{"formula": "Ti3Nb3Ge2Si", "sg": "No. 189", "xc": "r²SCAN", "Bader volume averaged over Ti sites [Å³]": 10.8, "Bader volume averaged over Nb sites [Å³]": 17.3, "Bader volume averaged over Ge sites [Å³]": 20.7, "Bader volume averaged over Si sites [Å³]": 20.4}
{"formula": "tetragonal lanthanum oxyfluoride", "case": "substitutional C impurity at the O site (CO)", "xc": "r²SCAN with HSE06 band edges", "E(4+/2+) - E_VBM [eV]": 2.63, "E_CBM - E(4+/2+) [eV]": 3.73, "E(2+/+) - E_VBM [eV]": 2.88, "E_CBM - E(2+/+) [eV]": 3.48, "E(-/2-) - E_VBM [eV]": 3.87, "E_CBM - E(-/2-) [eV]": 2.49}
{"formula": "AgPdSn2F11", "sg": "No. 12", "xc": "r²SCAN shifted to the HSE06 gap", "refractive index at 589 nm at 7° to the c axis": 1.58, "refractive index along the b axis at 589 nm": 1.61, "refractive index n for 589 nm light polarised nearly normal to the b–c plane": 1.68}
{"formula": "anti-ReO3 copper(I) nitride", "case": "(110) plane strained biaxially by -1.6%", "xc": "GGA-PBEsol", "volume [Å^3/atom]": 13.2, "expt.": "unstrained Cu3N (Pm-3m): volume = 13.87 Å³/atom (diffraction)"}
{"formula": "MgSnBr4", "sg": "No. 10", "xc": "HSE", "calculated Eg^dir [eV]": 3.79, "calculated electronic band gap Eg with SOC included [eV]": 3.04, "calculated minimum vertical band gap in the presence of SOC [eV]": 3.69}
{"formula": "VAs2O7", "sg": "No. 4", "case": "temperature: 300 K", "xc": "r²SCAN+U", "cubic-to-harmonic force ratio in percent at classical thermal displacements": 15, "percent of heat-carrying phonon scattering due to four-phonon processes": 16, "wave-like tunneling share of κL in percent": 14}
{"formula": "P6/mmm YSi2(10-10) on Pnnm CaCl2(100)", "xc": "r²SCAN+rVV10", "remark": "this method failed a lab check: work of separation", "work of separation W_sep [J m⁻²]": 0.343}
{"formula": "InGa2N3", "sg": "No. 44", "case": "temperature: 300", "xc": "Boltzmann equation in r²SCAN+rVV10", "mean phonon thermal conductivity κph at 300 K calculated using r2SCAN with van der Waals corrections [W m⁻¹ K⁻¹]": 84.5, "lattice thermal conductivity along the least conductive direction at 300 K (BTE, r2SCAN) [W m⁻¹ K⁻¹]": 72.99, "highest-to-lowest directional ratio of lattice thermal conductivity κl at 300 K obtained by solving the BTE with r2SCAN force constants": 1.42, "average phonon linewidth-to-frequency ratio at 300 K from the Boltzmann transport equation with r2SCAN [%]": 0.23, "fraction of the phonon thermal conductivity carried by interband tunneling at 300 K (r2SCAN BTE) [%]": 0.10}
{"formula": "cubic BaF2", "sg": "Fm-3m", "xc": "HSE", "calculated Eg^dir [eV]": 8.82, "expt.": "smallest direct gap = 11.0 eV (fluorite, single crystal, Γ15-Γ1 interband transition, above exciton peak, reflection spectra)"}
{"formula": "Mn3Pd3Au2", "sg": "No. 47", "xc": "r²SCAN", "plasma energy ħω_p [eV]": 3.72, "vF,rms [×10⁵ m/s]": 6.25, "bulk resistivity × electron mean free path [×10⁻¹⁶ Ω m²]": 24.3, "minimum plasma frequency [eV]": 2.98, "maximum plasma frequency [eV]": 4.05, "resistivity scaling figure of merit ρλ for the best axis [×10⁻¹⁶ Ω m²]": 20.3}
{"formula": "La2AuGe3", "sg": "Fmmm", "xc": "r²SCAN", "density of states at the Fermi level [per eV per atom]": 0.34}
{"formula": "TiNbMo6", "sg": "No. 38", "xc": "r²SCAN", "density of states at the Fermi level [per eV per atom]": 0.55}
{"formula": "Gd3Au7Sn3", "sg": "No. 176", "xc": "r²SCAN", "remark": "metallic, and in good metals electrons carry most of the heat", "K/μ": 3.90, "P-wave velocity VP [km s⁻¹]": 3.09, "transverse wave speed cT [km s⁻¹]": 1.35, "average speed of sound [km s⁻¹]": 1.53, "characteristic Debye temperature Θ [K]": 163, "minimum phonon thermal conductivity [W m⁻¹ K⁻¹]": 0.42}
{"formula": "Rb3Pr3P4S16", "sg": "No. 2", "case": "Pr antisite on the Rb site (PrRb), atomic position 2i: 0.23, 0.42, 0.65", "xc": "r²SCAN+rVV10 with HSE06 band edges", "remark": "further charges may be stable; 4f levels left out", "E(2+/0) - E_VBM [eV]": 2.05, "E_CBM - E(2+/0) [eV]": 1.22}
{"formula": "(10-11) LaMn6Sn4Ge2 surface", "sg": "No. 191", "case": "t_film = 8.1 Å", "xc": "DFT-LDA", "remark": "doubtful: it includes the strain energy of another functional's geometry", "surface energy per unit area [J m⁻²]": 1.48}
{"formula": "Ba4SbAsCl2", "sg": "No. 10", "xc": "r²SCAN+rVV10", "As quadrupolar coupling constant CQ (absolute value) [MHz]": 29.2, "highest NQR transition frequency for As [MHz]": 14.7}